DFT results

r2SCAN and r2SCAN+rVV10 gives Sr4SbAsO (I4mm, tetragonal) a refractive indices for light polarised (across c) of 2.647 and a refractive indices for light polarised (along c) of 2.582.

r2SCAN and r2SCAN+rVV10 predicts that ε-GaSe has a refractive indices for light polarised (across c) of 2.724 and a refractive indices for light polarised (along c) of 2.392. Measurements on it find a refractive index of 2.993 (at 630 nm, in the basal plane, quoted from Abdullaev 1975) and a refractive index of 2.506 (at 1000 nm, along c, Mueller-matrix imaging ellipsometry).

r2SCAN gives Zn7P10 (Fdd2, orthorhombic) a refractive indices for light polarised (along a) of 3.382, a refractive indices for light polarised (along b) of 3.563 and a refractive indices for light polarised (along c) of 3.459.

r2SCAN gives Ge2B2O5 (P1) a refractive indices for light polarised (at θ = 69° from z and φ = −117° from x) of 1.884, a refractive indices for light polarised (at θ = 82° from z and φ = −24° from x) of 1.914 and a refractive indices for light polarised (at θ = 22° from z and φ = 86° from x) of 1.930.

r2SCAN gives ZnGaAsS (R3m, rhombohedral) a refractive indices for light polarised (across c) of 2.862 and a refractive indices for light polarised (along c) of 2.737.

r2SCAN gives BaGeSi3O9 (P-6c2, hexagonal) a refractive indices for light polarised (across c) of 1.678 and a refractive indices for light polarised (along c) of 1.658.

r2SCAN gives BiInSn2S5 (Cmc2_1, orthorhombic) a refractive indices for light polarised (along a) of 3.470, a refractive indices for light polarised (along b) of 3.114 and a refractive indices for light polarised (along c) of 3.296.

r2SCAN and r2SCAN+rVV10 gives InAlSeS2 (Cmc21) a refractive indices for light polarised (along a) of 2.488, a refractive indices for light polarised (along b) of 2.282 and a refractive indices for light polarised (along c) of 2.496.

r2SCAN gives RbZn2(BO3)Cl2 (R32, rhombohedral) a refractive indices for light polarised (across c) of 1.548 and a refractive indices for light polarised (along c) of 1.544.

r2SCAN gives BaCaMgP2 (Cmc2_1, orthorhombic) a refractive indices for light polarised (along a) of 2.737, a refractive indices for light polarised (along b) of 2.755 and a refractive indices for light polarised (along c) of 2.720.

r2SCAN and r2SCAN+rVV10 gives Al2SbAs (I-42d) a refractive indices for light polarised (across c) of 3.060 and a refractive indices for light polarised (along c) of 3.060.

r2SCAN gives AsPS3 (Ima2, orthorhombic) a refractive indices for light polarised (along a) of 2.543, a refractive indices for light polarised (along b) of 2.065 and a refractive indices for light polarised (along c) of 2.005.

r2SCAN and r2SCAN+rVV10 predicts that Cu2Al2Te3S (C2, monoclinic) has a refractive indices for light polarised (along b) of 2.837, a refractive indices for light polarised (at θ = 72° from z and φ = 0° from x) of 2.842 and a refractive indices for light polarised (at θ = 18° from z and φ = 180° from x) of 2.851.

r2SCAN and r2SCAN+rVV10 gives Ca2MgAs2 (Cmc2_1, orthorhombic) a refractive indices for light polarised (along a) of 2.797, a refractive indices for light polarised (along b) of 2.791 and a refractive indices for light polarised (along c) of 2.778.

r2SCAN predicts that Cu2InBSe4 (I-4) has a refractive indices for light polarised (across c) of 3.047 and a refractive indices for light polarised (along c) of 3.068.

r2SCAN predicts that SrBe3O4 (P-62c, hexagonal) has a refractive indices for light polarised (across c) of 1.721 and a refractive indices for light polarised (along c) of 1.736.

r2SCAN predicts that ZnH4C4O4 (C2, monoclinic) has a refractive indices for light polarised (at θ = 36° from z and φ = 180° from x) of 1.510, a refractive indices for light polarised (along b) of 1.545 and a refractive indices for light polarised (at θ = 54° from z and φ = 0° from x) of 1.638.

r2SCAN and r2SCAN+rVV10 predicts that C3H5NO2SZn (P2_12_12_1, orthorhombic) has a refractive indices for light polarised (along a) of 1.785, a refractive indices for light polarised (along b) of 1.765 and a refractive indices for light polarised (along c) of 1.809.

r2SCAN predicts that ZnGaAlS4 (I-4, tetragonal) has a refractive indices for light polarised (across c) of 2.249 and a refractive indices for light polarised (along c) of 2.273.

r2SCAN and r2SCAN+rVV10 gives ZnGa2Te3Se (P1, triclinic) a refractive indices for light polarised (at θ = 59° from z and φ = −49° from x) of 2.869, a refractive indices for light polarised (at θ = 80° from z and φ = 47° from x) of 2.942 and a refractive indices for light polarised (at θ = 33° from z and φ = 152° from x) of 2.980.